composition	unit cell volume (experimental)
FeF2 (tetragonal, P42/mnm, Z = 2)	72.79 Å³, or 12.13 Å³ per atom
CsI (Pm-3m, Z = 1, 293 K, X-ray powder diffraction)	95.24 Å³, or 47.62 Å³ per atom
NdOs4Sb12 (filled skutterudite, LaFe4P12-type, Im-3, 34 atoms per cell, 296 K, single crystal X-ray diffraction)	806.3 Å³, or 23.71 Å³ per atom
Nb5Si3 (β, W5Si3 type, I4/mcm, 32 atoms per cell)	512.2 Å³, or 16.01 Å³ per atom
Ba6Eu(ClF6)2 (P-6, 21 atoms per cell, diffraction)	404.6 Å³, or 19.27 Å³ per atom
Ba2V4Cd3O15 (P212121, Z = 4, diffraction)	1410 Å³, or 14.69 Å³ per atom
LiClO4(H2O)3 (P63mc, Z = 2, X-ray diffraction)	281.4 Å³, or 9.38 Å³ per atom
Ba2NiTeO6 (trigonal R-3m perovskite-like, R-3m, hexagonal axes, 60 atoms per cell, ceramic, temperature-dependent powder XRD)	828 Å³, or 13.80 Å³ per atom
DyP (NaCl type, Fm-3m, 8 atoms per cell)	180.6 Å³, or 22.58 Å³ per atom
FeCl2 (lawrencite, R-3m, hexagonal axes, 9 atoms per cell, 298 K, X-ray diffraction)	196.5 Å³, or 21.84 Å³ per atom
Fe2O3 (hematite, R-3c, hexagonal axes, Z = 6, XRD database card)	301.3 Å³, or 10.04 Å³ per atom
Ba8Si46 (type-I clathrate, Pm-3n, 54 atoms per cell, 298 K)	1098 Å³, or 20.34 Å³ per atom